Calculated properties

## Rb<sub>4</sub>AuCl<sub>3</sub> (P4/mmm)
HSE06 results
calculated E<sub>g</sub>^dir: 2.92 eV

## CaSnN2 (R-3m)
HSE06 results
calculated E<sub>g</sub>^dir: 2.83 eV
measured: band gap = 2.3 eV (UV-vis diffuse reflectance)

## γ-CuI (F-43m)
HSE06 results
calculated E<sub>g</sub>^dir: 2.67 eV
measured: band gap = 3.12 eV (γ, zincblende, 0 K, direct)

## RbLiSe (P4/nmm)
PBE results
calculated E<sub>g</sub>^dir: 2.35 eV

## Cs<sub>2</sub>KAuO (Cmcm)
HSE06 results
calculated E<sub>g</sub>^dir: 2.31 eV

## RbNi<sub>3</sub>O<sub>6</sub> (C2/m)
HSE06 results
calculated E<sub>g</sub>^dir: 2.25 eV

## CuIn<sub>2</sub>Se<sub>3</sub>Br (Cm)
r2SCAN results
calculated E<sub>g</sub>^dir: 0.69 eV

## Li2SrTiO4 (I-42m)
r2SCANh results
calculated E<sub>g</sub>^dir: 6.26 eV
mass per unit volume: 3.71 g/cm3
E<sub>compound</sub> − E<sub>competing</sub> phases: 8 meV atom⁻¹

## Ca<sub>2</sub>BN<sub>2</sub>Cl (R-3m)
PBEsol results
calculated E<sub>g</sub>^dir: 3.44 eV
measured: Ca2BN2Cl (Pnma): band gap = 3.99 eV (powder, diffuse reflectance)

## BaPtH6 (R-3m)
HSE06 results
calculated E<sub>g</sub>^dir: 4.09 eV

## Bi<sub>2</sub>InAlSe<sub>6</sub> (P3m1)
optB86b-vdW results
calculated E<sub>g</sub>^dir: 0.92 eV

## K2AgSb (R3m)
HSE06 results
calculated E<sub>g</sub>^dir: 0.57 eV

## TlNbF<sub>6</sub> (R-3)
r2SCAN results
calculated E<sub>g</sub>^dir: 4.52 eV

## Cs<sub>2</sub>SnCl<sub>4</sub> (I4/mmm)
HSEsol results
calculated E<sub>g</sub>^dir: 1.93 eV
mass per unit volume: 3.37 g/cm3
E<sub>compound</sub> − E<sub>competing</sub> phases: 17 meV atom⁻¹

## RbAuAs2 (C2/m)
HSE06 results
calculated E<sub>g</sub>^dir: 0.58 eV

## potassium hexafluorohafnate (K<sub>2</sub>HfF<sub>6</sub>) (P-3m1)
r2SCAN results
calculated E<sub>g</sub>^dir: 8.13 eV

## Zn<sub>2</sub>NI (Pnma)
HSE06 results
calculated E<sub>g</sub>^dir: 3.06 eV

## 3R-silver cobalt oxide
r2SCAN+rVV10 results
calculated E<sub>g</sub>^dir: 1.31 eV

## AlReO5 (Cc)
HSE06 results
calculated E<sub>g</sub>^dir: 3.58 eV

## Rb4SnCl6 (R-3c)
r2SCAN+rVV10 results
calculated E<sub>g</sub>^dir: 4.02 eV

## BaPbF6 (R-3m)
PBE0 results
calculated E<sub>g</sub>^dir: 6.30 eV
mass per unit volume: 5.89 g/cm3

## Ag<sub>2</sub>InGaSe<sub>4</sub> (I-4)
HSE06 results
calculated E<sub>g</sub>^dir: 1.17 eV
mass per unit volume: 5.57 g/cm3
E<sub>compound</sub> − E<sub>competing</sub> phases: 1 meV atom⁻¹
measured: AgGa0.5In0.5Se2 (alloy, I-42d): band gap = 1.4 eV (optical transmission edge)

## V<sub>4</sub>O<sub>7</sub>(OH) (Pm)
HSE06 results
calculated E<sub>g</sub>^dir: 1.07 eV

## orthorhombic CsPbCl3 (Pnma)
HSE06 results
calculated E<sub>g</sub>^dir: 3.13 eV
calculated E<sub>g</sub> (with SOC): 1.96 eV

## KNa2BP2 (I4/mmm)
HSE06 results
calculated E<sub>g</sub>^dir: 2.47 eV

## cesium monoantimonide (CsSb) (P3<sub>1</sub>21)
HSEsol results
calculated E<sub>g</sub>^dir: 1.62 eV
mass per unit volume: 4.37 g/cm3
E<sub>compound</sub> − E<sub>competing</sub> phases: 54 meV atom⁻¹
measured: CsSb (P212121): band gap = 0.8 eV, density = 4.58 g/cm³ (X-ray)

## Cs<sub>2</sub>AsF<sub>5</sub> (I4mm)
PBE0 results
calculated E<sub>g</sub>^dir: 6.85 eV
mass per unit volume: 3.82 g/cm3

## Tl4SiS4 (Cc)
HSE06 results
calculated E<sub>g</sub>^dir: 2.68 eV

## Zn3InGaO6 (R3m)
HSE06 results
calculated E<sub>g</sub>^dir: 2.80 eV

## K<sub>2</sub>CeO<sub>3</sub> (C2/m)
HSE06 results
calculated E<sub>g</sub>^dir: 4.22 eV

## BeInF3 (Pnma)
r2SCAN+rVV10 results
calculated E<sub>g</sub>^dir: 3.29 eV

## Mg<sub>2</sub>(OH)<sub>3</sub>Br (R-3m)
PBE results
calculated E<sub>g</sub>^dir: 4.56 eV